DFT results

## TlSbSeS (P-1)
r2SCAN+rVV10 results
Tl-site Vzz: 6.35 ×10²¹ V/m²
ηQ(Tl): 0.49
Sb-site Vzz: -23.3 ×10²¹ V/m²
ηQ(Sb): 0.53
magnitude of the Sb quadrupole coupling constant: 305 MHz
max. NQR freq. (Sb): 87.3 MHz

## Ca2MgSi2O7 (P-421m)
r2SCAN shifted to the HSE06 gap results
RI at 589 nm (polarization ⊥ c): 1.65
nc(589 nm): 1.66
experiment: refractive index = 1.632 (akermanite, at 589 nm, in the basal plane), refractive index = 1.64 (at 589 nm, along c)

## Mg3 N8 Ni1 Ti4 (#166)
r2SCAN results
largest local moment: 1.49 μB
Js: 0.00 T
magnetic energy difference ΔE = E_other − EFM (lowest-energy other order): -33 meV per magnetic atom

## Bi1 Ca2 Mg1 Sb1 (#36)
HSE06+SOC results
ratio of a-axis electrical conductivity to relaxation time at 300 K without doping: 0.0013 ×10¹⁸ per Ω m s
ratio of a-axis electrical conductivity to relaxation time at 600 K without doping: 0.12 ×10¹⁸ per Ω m s
ratio of a-axis electrical conductivity to relaxation time at 900 K without doping: 0.70 ×10¹⁸ per Ω m s
intrinsic b-axis conductivity per unit relaxation time (σb/τ) at T = 300 K: 0.00069 ×10¹⁸ per Ω m s
intrinsic b-axis conductivity per unit relaxation time (σb/τ) at T = 600 K: 0.053 ×10¹⁸ per Ω m s
intrinsic b-axis conductivity per unit relaxation time (σb/τ) at T = 900 K: 0.30 ×10¹⁸ per Ω m s

## GeSiO4 (Pc), (010) surface, 7.1 Å film
r2SCAN results
average distance from each atom to its closest neighbor: 1.619 angstrom
slab thickness between the outermost nuclei: 6.308 angstrom
shortest interatomic distance: 1.605 angstrom

## CuPbAsO4 (P-1), +1.5% biaxial strain in the (001) plane, other dimensions held
r2SCAN results
lowest optical-branch frequency at the BZ center (negative for an imaginary mode): 45.88 1/cm
orientationally averaged electronic relative permittivity εr,∞: 4.189
direction-averaged n(0): 2.047

## Mg3 Ru1 Sc2 (#123)
r2SCAN results
volume-normalised absorption cross-section of a small spherical particle in water over 400–700 nm: 17 μm²/μm³
volume-normalised absorption cross-section of a small spherical particle in water over 700–1350 nm: 3.7 μm²/μm³

## silver fluorosilicate (Ag₂SiF₆) (#12)
r2SCAN results
electron density-of-states effective mass: 0.56 m_0
Nc at 300 K: 1.1e+19 cm⁻³
splitting between the lowest and second-lowest conduction bands: 3.62 eV
mh*: 12 m_0
hole density-of-states effective mass: 11 m_0
NV (300 K): 9.3e+20 cm⁻³